First-principles data

Compound	Space group	Case	expt.	Functional	Result
PbCdS2	P3m1	on the lattice of PbCdSe2	-	HSE06	computed lowest direct bandgap 1.914 eV
CsLuGaF₇	Amm2, orthorhombic	-	-	DD-r2SCANH	computed lowest direct bandgap 10.27 eV
Cd3Zn2Te5	R3m	-	Zn0.40Cd0.60Te (alloy, F-43m): band gap = 1.84 eV (film, 4.5 K, exciton photoluminescence plus binding energy)	PBEsol0	computed lowest direct bandgap 2.106 eV
CaZrN₂	I-42d, tetragonal	-	-	r²SCAN	computed lowest direct bandgap 3.025 eV
Ba₂LaNbO₆	C2/m, monoclinic	+1.5% uniaxial strain along [010]	-	HSE06	computed lowest direct bandgap 4.705 eV; strain energy per atom 1.448 meV per atom; tension-positive uniaxial stress 2.111 GPa
ordered Mg₀.₂₅Cd₀.₂₅Hg₀.₅Te	I-42m, tetragonal	-	-	HSE06	computed lowest direct bandgap 1.053 eV; reciprocal of the direction-averaged inverse hole effective mass 0.197 m_e
B₃P₂Sb	Imm2, orthorhombic	at 4 GPa	-	PBEsol	computed lowest direct bandgap 0.654 eV
Ga2AlInAs3Sb	Cm	-	-	GW (G0W0 from HSE06)	computed lowest direct bandgap 1.168 eV